* Ni2TiSn in Fm-3m: DFT (PBE) formation energy per atom -0.4 eV atom⁻¹ [experimental value: formation enthalpy -187 kJ/mol (298 K, direct reaction calorimetry)]
* tetragonal Bi2 O2 Ra5 in P4/mmm, #123: r2SCAN+rVV10 formation energy per atom -1.8 eV atom⁻¹
* Hf2TaC in C2221: r2SCAN meta-GGA formation energy per atom -0.5 eV atom⁻¹
* ThP in Fm-3m: r2SCAN meta-GGA formation energy per atom -1.7 eV atom⁻¹ [experimental value: formation enthalpy -361.3 kJ/mol (298 K, relative to white phosphorus)]
* orthorhombic Ga2 Ni8 P1 in Immm, #71: r2SCAN meta-GGA formation energy per atom -0.3 eV atom⁻¹
* InxGa1−xP (x = 0.754) in F-43m, #216, random solid solution: r2SCAN+rVV10 formation energy per atom -0.4 eV atom⁻¹
* GdCuOSe in P4/nmm: DFT (PBEsol) formation energy per atom -2.0 eV atom⁻¹
* orthorhombic In2 S3 in Imm2, #44: r2SCAN+rVV10 formation energy per atom -0.7 eV atom⁻¹ [experimental value: In2 S3 (I41/amd): formation enthalpy -355.8 kJ/mol (298 K)]
* K2TiW3O12 in R-3m: r2SCAN meta-GGA formation energy per atom -2.5 eV atom⁻¹
* monoclinic F6 Mg1 Ti1 in C2/m, #12: DFT (PBEsol) formation energy per atom -3.5 eV atom⁻¹
* monoclinic O7 Si2 Sm2 in P2_1/c, #14: r2SCAN meta-GGA formation energy per atom -3.5 eV atom⁻¹
* Ca3CoGa3Ge2 in P-62m: r2SCAN meta-GGA formation energy per atom -0.5 eV atom⁻¹
* rhombohedral Al5 As6 In2 P1 in R3m, #160: r2SCAN meta-GGA formation energy per atom -0.6 eV atom⁻¹
* NaYSiO4 in Pnma: r2SCAN meta-GGA formation energy per atom -3.2 eV atom⁻¹
* B2 YbIn: r2SCAN meta-GGA formation energy per atom -0.6 eV atom⁻¹
* LuPd3 in Pm-3m: optB88-vdW formation energy per atom -0.9 eV atom⁻¹